{"formula": "MgAl2O4 spinel", "sg": "Fd-3m", "case": "-1% biaxial strain in the (110) plane", "experiment": "unstrained MgAl2O4 (Fd-3m): volume 9.45 Å³/atom (diffraction)", "xc": "DFT-r2SCAN", "V/N [A^3/atom]": 9.3}
{"formula": "Nb3O5", "sg": "P1, No. 1", "xc": "DFT-PBEsol", "V/N [A^3/atom]": 11.8}
{"formula": "NiAs-type ScTe", "case": "under biaxial strain of -1.5% in the (10-10) plane", "xc": "SevenNet-0 (machine-learned potential)", "V/N [A^3/atom]": 25.4}
{"formula": "ScTiNO2", "sg": "I212121, No. 24", "xc": "HISS", "V/N [A^3/atom]": 10.6}